First-principles data

Q: What does r2SCAN+rVV10 with HSE06 band edges give for a native Se interstitial (Seᵢ) in Zn₄TeSe₃ (space group P4̄3m) (optimal growth conditions for forming the defect)?
A: The energy of formation for net charge +1 with the electron chemical potential at the VBM is 2.23 eV, the energy of formation for net charge 0 with the electron chemical potential at the VBM is 2.38 eV and the energy of formation for net charge -1 with the electron chemical potential at the VBM is 4.85 eV.

Q: What does r2SCAN with HSE06 band edges give for Si replacing P (SiP) in AlGeP (space group P3m1) (crystallographic site 1c: x/a = 2/3, y/b = 1/3, z/c = 0.41)?
A: The (0/1−) level relative to the valence band maximum is 0.04 eV and the (0/1−) level's depth below the conduction band minimum is 1.25 eV.

Q: What does r2SCAN+U give for FeCu₄La₄BaO₁₃ (space group P4/m)?
A: The crystallographic density Dx is 6.94 g cm⁻³.

Task: estimate the r2SCAN+rVV10 and r2SCAN result for Ga₄Ba₅Te₄S₇ (space group Imm2) (remark: signs depend on the cell's orientation).
Answer: piezoelectric stress constant (e15) -0.10 C/m2, piezoelectric stress constant (e24) 0.20 C/m2, piezoelectric stress constant (e31) -0.15 C/m2, piezoelectric stress constant (e32) -0.03 C/m2 and piezoelectric stress constant (e33) 0.24 C/m2

Task: estimate the TM result for AlAg₄Sc₅ (space group P4/mmm) (-0.75% (100) biaxial strain).
Answer: calculated VBM–CBM gap 0.00 eV

Q: What does DFT-HSE06 give for orthorhombic perovskite IrCaO₃?
A: The calculated VBM–CBM gap is 0.33 eV.
Experimentally, IrCaO3 (post-perovskite, Cmcm) has a band gap of 0.34 eV (resistivity).

Task: estimate the DFT-r2SCAN result for Rb₂Pb₂C₃O₉ (space group I2₁3).
Answer: ΔE_hull 0.0 meV atom⁻¹, atomization energy per atom 5.12 eV atom⁻¹, crystallographic density Dx 5.22 g cm⁻³ and heat of formation with spin-orbit effects included -1.606 eV atom⁻¹

Task: estimate the DFT-r2SCAN result for a neutral O vacancy defect (Va_O) in alpha-V₂Zn₂O₇ (8f site at (0.22, 0.42, 0.11), O-rich conditions).
Answer: unrelaxed E_form 5.24 eV and ΔM_net 0.0 μB